Simulation summary

formula  space group  case  theory  remark  result  measured
cubic NaMgRhH₆  F-43m, no. 216  -  r²SCAN  -  minimum optical phonon frequency ω_min at the Γ point (imaginary modes negative) 133.8 cm-1; average high-frequency dielectric constant 4.182; static refractive index n(0) averaged over directions 2.045; Δn (n_e − n_o) 0.000  -
triclinic Sn₃GeSe₄S₄  P1, no. 1  -  r2SCAN+D3(BJ)  -  E_f -0.40 eV atom⁻¹  -
orthorhombic BaSiN₂  Cmce, no. 64  -  r²SCAN  -  ρ_calc 5.27 g/cm³; formation energy with respect to competing phases -132 meV atom⁻¹; cohesion energy 5.43 eV atom⁻¹  -
Y3Mg3CuSn2  P-62m  -  r²SCAN  -  N(E_F) with SOC 0.31 per eV per atom  -
cubic La₅Ru₃Ga₂  I2₁3, no. 199  gallium-site aluminum (Al_Ga), 1 in 8  r2SCAN+SOC  doubtful: it includes the strain energy of another functional's geometry  substitutional energy 0.23 eV  -
Ba3Ga on amorphous HfO2  -  -  r2SCAN with HSE06 band edges  a learned potential made the glass; doubtful  p-type Schottky barrier 4.609 eV  -
tetragonal CmVO₄  I4₁/a, no. 88  -  r2SCAN+U  without scattering by spins  κ_L along a at room temperature (BTE, r2SCAN+U) 6.32 W/(m·K); b-axis κ_L at room temperature from the phonon BTE with r2SCAN+U 6.32 W/(m·K); c-axis lattice thermal conductivity at room temperature from the Boltzmann transport equation with r2SCAN+U 5.04 W/(m·K); r2SCAN+U Boltzmann-transport lattice thermal conductivity κ_l along the highest-κ direction at room temperature 6.32 W/(m·K); average κ_L at room temperature without isotope scattering (r2SCAN+U, phonon BTE) 5.90 W/(m·K)  -
CdI2-type silicon(IV) sulfide  -  -  r2SCAN+D3(BJ)  -  volume 18.1 Å^3/atom  SiS2 (I-42d): volume = 21.34 Å³/atom (diffraction)
orthorhombic Mn₂Co₂GeSi  Pmc2₁, no. 26  -  r²SCAN  -  lowest formation energy of an A_B + B_A antisite defect pair 0.03 eV  -
hexagonal VZn₁₅  P-6m2, no. 187  -  r²SCAN  -  stiffness coefficient c11 135 GPa; stiffness coefficient c12 73.2 GPa; stiffness coefficient c13 69.4 GPa; stiffness coefficient c33 166 GPa; stiffness coefficient c44 35.8 GPa  -
B20 RuGe  -  -  r2SCAN+rVV10  -  volume 14.2 Å^3/atom  -
orthorhombic SrPtIn₄  Pmma, no. 51  -  r²SCAN  -  strontium 4d density of states at the Fermi energy per eV per strontium atom 0.25; platinum 5d density of states at the Fermi energy per eV per platinum atom 0.29; indium 5s density of states at the Fermi energy per eV per indium atom 0.14; indium 5p density of states at the Fermi energy per eV per indium atom 0.21  -
cubic sodium astatide (NaAt)  Fm-3m, no. 225  -  r2SCAN+rVV10  -  shear modulus G 9.6 GPa; Young's modulus E 24.3 GPa; Poisson coefficient 0.26; ρ_calc 5.42 g/cm³; B 17.2 GPa; A_U 0.68  -
tetragonal MgHg₃Se₄  I-42m, no. 121  n-type conduction  r2SCAN+SOC  The undoped crystal's own electrons and holes change the coefficient by 10 μV/K or more up to 10¹⁸ per cm³ at 600 K and up to 10¹⁸ at 900 K, and the second set's often at heavier doping and lower temperature too. Those values hang on the gap, and on giving electrons and holes the same relaxation time. r2SCAN usually makes a gap too narrow. HSE06 gives these bands a gap of 0.69 eV  Seebeck coefficient S at T = 600 K and doping concentration 1e+18 cm⁻³ -176 μV/K; Seebeck coefficient S at T = 600 K and doping concentration 1e+19 cm⁻³ -90 μV/K  -
tetragonal BaAc₂BeS₅  I4/mcm, no. 140  -  r²SCAN  -  effective mass of conduction electrons within the a–b plane 0.47 m_e; m_e* along c 2.3 m_e  -
orthorhombic Ba₂NbWN₅  Cmc2₁, no. 36  -  r²SCAN  -  volume 16.9 Å^3/atom  -
monoclinic CsBiGeS₄  P2₁/c, no. 14  -  r2SCAN+rVV10  -  band gap pressure coefficient -103 meV/GPa; calculated band gap volume deformation potential 2.13 eV; calculated hydrostatic deformation potential of the lowest direct gap (dE/d ln V) 1.67 eV; B 20.6 GPa  -
monoclinic trizinc diarsenate (Zn₃(AsO₄)₂)  P2₁/c, no. 14  at 300 K  r²SCAN  -  frequency ω at which the normalized cumulative κ_L reaches 50% 52 cm-1; frequency ω at which the normalized cumulative κ_L reaches 90% 264 cm-1  -
orthorhombic YMoSi  Pnma, no. 62  -  r²SCAN  -  incompressibility 123 GPa  -
orthorhombic CsLiEu₂O₄  Cmcm, no. 63  -  r²SCAN  -  on-site magnetic moment m_Eu 5.98 μ_B  -
orthorhombic Mg₂FeO₄  Cmmm, no. 65  -  r2SCAN+U  -  largest atom-resolved magnetic moment 1.95 μ_B; J_s 0.00 T; energy by which FM order is favored over the best competing order -15 meV per magnetic atom  -
tetragonal NaHgSbTe₄  I-4, no. 82  -  HSE12s  -  calculated energy band gap 1.59 eV  -
neighborite (sodium magnesium trifluoride)  -  free holes  r2SCAN+SOC  The holes are so heavy that they may hop rather than move in bands, which the calculation assumes  Seebeck coefficient S at room temperature and doping concentration 1e+18 cm⁻³ 877 μV/K; Seebeck coefficient S at room temperature and doping concentration 1e+19 cm⁻³ 678 μV/K; Seebeck coefficient S at room temperature and doping concentration 1e+20 cm⁻³ 480 μV/K; Seebeck coefficient S at room temperature and doping concentration 1e+21 cm⁻³ 283 μV/K  -
CuPt-ordered InAlP₂  R3m, no. 160  -1% biaxial strain in the (0001) plane  r²SCAN  -  minimum optical phonon frequency ω_min at the Γ point (imaginary modes negative) 81.75 cm-1; directionally averaged lattice thermal conductivity κ_L at room temperature 43.52 W/(m·K); κ_L (⊥ c, 300 K) 48.97 W/(m·K); c-axis κ_lat at room temperature 32.62 W/(m·K); directionally averaged lattice thermal conductivity at room temperature without isotope scattering 43.73 W/(m·K)  -